Calculated properties

compound	space group	system	theory	remark	result	lab value
hexagonal gallium mononitride	-	-	DFT-PBEsol	without LO-TO splitting	highest zone-center phonon frequency 677 cm⁻¹	highest zone-centre phonon = 692 cm⁻¹ (300 K, inelastic x-ray scattering)
CuPt$_{3}$B	R$\bar{3}$m	-	DFT-r2SCAN	-	formation energy -0.23 eV per atom	-
Ca2AuN	Cmcm	-	DFT-r2SCAN	-	interband ε2 (0.5 eV) 1.9; interband ε2 (0.75 eV) 0.83; interband ε2 (1 eV) 3.1; interband ε2 (1.25 eV) 6.6; interband ε2 (1.5 eV) 9.9; interband ε2 (2 eV) 18	-
zinc-blende GeSi	F-43m	-	AMSET without the carriers' screening of phonons (r²SCAN's bands fitted to HSE06's, with spin-orbit coupling)	-	Seebeck coefficient with 10¹⁹ electrons per cm³ at 600 K by AMSET -411 μV/K; rate at which polar phonons scatter electrons in the pure crystal at 600 K 0 per ps; share of polar phonons in the pure crystal's scattering of electrons at 600 K 0.00 %	-
SnBi$_{2}$SrO$_{6}$	R3	-	DFT-r2SCAN	elastically unstable	elastic constant (C11) 117 GPa; elastic constant (C12) 125 GPa; elastic constant (C13) 38.3 GPa; elastic constant (C33) 85.3 GPa; elastic constant (C44) 19.9 GPa; elastic constant (C14) -6.3 GPa	-
Tl$_{3}$BrF$_{2}$	P2$_{1}$/m	-	r²SCAN+rVV10 shifted to the HSE06 gap	-	onset of direct absorption at 1 per μm 3.78 eV; calculated onset above band gap 0.14 eV; onset of direct absorption at 10 per μm 3.92 eV; direct absorption at 589 nm 0.00 per μm; efficiency of an ideal solar cell 0.5 μm thick by direct absorption 0.4 %	-
Au$_{2}$Pt$_{2}$Ca$_{7}$	Imm2	-	DFT-r2SCAN	-	mean Bader basin volume (Ca) 16.0 Å³; mean Bader basin volume (Pt) 47.3 Å³; mean Bader basin volume (Au) 45.8 Å³	-
Ba2CuCr2F14	C2/c	-	r²SCAN+U shifted to the HSE06 gap	-	refractive index at long wavelengths 1.82; electronic permittivity 3.30; refractive index at 589 nm 4.20; birefringence at long wavelengths 0.288; birefringence at 589 nm 3.323; onset of direct absorption at 1 per μm 2.12 eV	-
Y$_{8}$GeTe$_{4}$S$_{3}$	R$\bar{3}$m	-	r²SCAN+rVV10	-	resistivity times mean free path along worst axis 55.6 ×10⁻¹⁶ Ω m²	-
tetragonal Ag2SmGe2	I4/mmm	-	DFT-r2SCAN	-	interband ε2 (0.5 eV) 28; interband ε2 (0.75 eV) 34; interband ε2 (1 eV) 42; interband ε2 (1.25 eV) 28; interband ε2 (1.5 eV) 20; interband ε2 (2 eV) 13	-
Th$_{3}$Y	Pm$\bar{3}$m	-	DFT-r2SCAN	-	net magnetic moment 0.00 μB per atom	-
Cu4NbPSe3	R3m	-	DFT-r2SCAN	-	calculated least direct gap 1.39 eV	-
VLiK$_{2}$O$_{4}$	C2/m	at 300 K	DFT-r2SCAN	-	median speed (heat carriers) 2.4 km/s	-
chalcopyrite magnesium germanium diphosphide	-	-	DFT-r2SCAN	-	electronic permittivity 8.38; ionic permittivity 2.25; refractive index 2.90; birefringence 0.102; reflectance below the gap 0.237; electronic polarisability 15.0 Å³ per formula unit	-
SnAu$_{2}$F$_{8}$	P$\bar{1}$	-	r²SCAN+rVV10	-	lattice thermal conductivity along a at 300 K by the Boltzmann equation in r2SCAN 1.99 W/(m K); lattice thermal conductivity along b at 300 K by the Boltzmann equation in r2SCAN 1.29 W/(m K); lattice thermal conductivity along c at 300 K by the Boltzmann equation in r2SCAN 1.66 W/(m K); free path beyond which half of the heat is carried at 300 K by the Boltzmann equation in r2SCAN 8.5 nm; mean lattice thermal conductivity with one isotope of each element at 300 K by the Boltzmann equation in r2SCAN 1.68 W/(m K); share of the heat-carrying phonons' scattering that is by four-phonon collisions at 300 K by the Boltzmann equation in r2SCAN 22.6 %	-
GaCoBaN$_{2}$	P1	-	DFT-r2SCAN	-	largest atomic moment 1.56 μB; magnetisation 0.00 T; size of the spin polarisation at Fermi level 51 %	-
Tl$_{2}$SBr$_{2}$Cl$_{4}$	I4/mmm	-	DFT-PBEsol	-	hole mass (harmonic mean over directions) 1.160 m_e; shear modulus (Hill average) 9.88 GPa; Young's modulus (Hill average) 25.50 GPa; highest zone-centre vibration of the computed cell 335.1 cm⁻¹; Poisson's ratio (Hill average) 0.290; longitudinal speed of sound in a polycrystal 2.519 km/s	-
HfNi6Ga	P4/mmm	-	DFT (LDA)	-	volume 11.3 Å³ per atom	-
KSnPS4	P21/c	-	DFT-r2SCAN	-	field gradient Vzz (K) 0.95 ×10²¹ V/m²; field gradient's asymmetry (K) 0.51; quadrupole coupling size (K) 1.39 MHz; highest NQR line (K) 0.725 MHz; field gradient Vzz (Sn) -7.92 ×10²¹ V/m²; field gradient's asymmetry (Sn) 0.23	-
ZrTa2Al4	I4/mmm	-	DFT-HSE06	doubtful: it includes the strain energy of another functional's geometry	formation energy -0.45 eV per atom	-
Zn$_{2}$GeSiN$_{4}$	P2$_{1}$	-	DFT-r2SCAN	-	switching barrier upper bound 341 meV/atom; ideal switching field upper bound 61.0 MV/cm; non-polar reference's energy above the crystal 341 meV/atom	-
AlIn$_{2}$N$_{3}$	Cmc2$_{1}$	nitrogen vacancy, site 8b at 0.15 0.18 0.6, in equilibrium with the phases into which the crystal would decompose	r²SCAN with HSE06 band edges	-	formation energy with Fermi level in mid gap 1.05 eV	-
C$_{16}$H$_{18}$ClN$_{3}$O$_{2}$	P$\bar{1}$	-	r²SCAN+rVV10	-	field gradient Vzz (Cl) -0.80 ×10²¹ V/m²; field gradient's asymmetry (Cl) 0.46; quadrupole coupling size (Cl) 1.57 MHz; highest NQR line (Cl) 0.814 MHz	-
orthorhombic PtSi(011) grown on trigonal SrMg$_{2}$N$_{2}$(10$\bar{1}$1)	-	-	r²SCAN+rVV10	-	shortest distance across 1.65 Å; interface dipole 3.52 eV	-